Compound  Space group  System  measured  Theory  Remark  Result
CoGa$_2$Gd  Cmmm  -  -  PBEsol+DMFT at 600 K with a fixed double counting  -  percentage of magnetic-ion-derived states at the poorer edge of the DMFT gap E$_g$, reported as 0 if E$_g$ is zero or set by a wide band 0.00 %; electronic heat capacity coefficient by DMFT 10.4 mJ/(mol K²)
co-substituted Au$_2$Bi (Zn on 2/16 Au sites, In on 2/8 Bi sites)  -  -  -  r2SCAN meta-GGA  it fails the test of stability  relative volume of formation -7.08 %; formation energy (E$_{form}$) -0.0358 eV/atom; energy with respect to the most stable combination of other phases 0.0621 eV/atom
AlV$_{15}$  Pm$\bar{3}$m  -  -  r2SCAN meta-GGA  -  energy above the ground-state hull 17 meV/atom; cohesive energy per atom 4.66 eV/atom; DOS(E$_F$) 1.01 per eV per atom; bare Sommerfeld coefficient 38.1 mJ/(mol K²); density ρ 6.07 g/cm3
EuNpO4(OH)·H2O  P-1  -  -  r2SCAN meta-GGA  -  energy above the ground-state hull 0.0 meV/atom; cohesive energy per atom 5.06 eV/atom; DOS(E$_F$) 0.54 per eV per atom; bare Sommerfeld coefficient 14.0 mJ/(mol K²); density ρ 6.39 g/cm3; E$_{form}$ (SOC) -2.307 eV/atom
Ca2RhPt3  R-3m  -  -  PBEsol+DMFT  -  electronic specific heat coefficient C$_{el}$/T 5.016 mJ/(mol K²)
RhAu2Zn4  I4/mmm  -  -  r2SCAN meta-GGA  -  energy above the ground-state hull 98 meV/atom; cohesive energy per atom 2.82 eV/atom; DOS(E$_F$) 0.37 per eV per atom; bare Sommerfeld coefficient 6.16 mJ/(mol K²); density ρ 11.23 g/cm3; E$_{form}$ (SOC) -0.233 eV/atom
Y2RhSi2  C2/m  -  -  r2SCAN meta-GGA  -  vib. entropy (50 K) 10.0 J/(mol K); vib. entropy (100 K) 42.5 J/(mol K); vib. entropy (200 K) 103.5 J/(mol K); vib. entropy (298 K) 147.5 J/(mol K); vib. entropy (600 K) 230.5 J/(mol K); vib. entropy (1000 K) 293.5 J/(mol K)
MgNi$_2$P$_2$  I4/mmm  -  -  PBEsol+DMFT  -  electronic specific heat coefficient C$_{el}$/T 5.475 mJ/(mol K²)
beta-GaN  -  -  density = 6.095 g/cm³ (zincblende); GaN (P63mc): volume = 11.52 Å³/atom (diffraction), bulk modulus = 202.4 GPa (experimental value quoted from Tsuchiya et al.), heat capacity = 36 J/(mol K)  r2SCAN meta-GGA  -  equilibrium volume at 300 K 11.47 Å³/atom; density at 300 K 6.06 g/cm3; bulk modulus without zero-point or thermal effects 197 GPa; bulk modulus at 0 K 192 GPa; bulk modulus at 300 K 191 GPa; heat capacity at constant pressure (T = 300 K) 35.2 J/(mol K)
TeTi  P4/nmm  -  -  r2SCAN+rVV10  -  energy above the ground-state hull 44 meV/atom; cohesive energy per atom 4.50 eV/atom; DOS(E$_F$) 0.47 per eV per atom; bare Sommerfeld coefficient 2.20 mJ/(mol K²); density ρ 6.44 g/cm3; E$_{form}$ (SOC) -0.780 eV/atom
Te$_2$V  P$\bar{6}$m2  (0001) in-plane biaxial strain of +2%  -  PBEsol+DMFT  -  electronic specific heat coefficient C$_{el}$/T 22.170 mJ/(mol K²)
BaCuF$_7$Fe  Cc  -  -  r2SCAN+U  -  vib. entropy (50 K) 24 J/(mol K); vib. entropy (100 K) 80 J/(mol K); vib. entropy (200 K) 185 J/(mol K); vib. entropy (298 K) 265 J/(mol K); vib. entropy (600 K) 426 J/(mol K); vib. entropy (1000 K) 550 J/(mol K)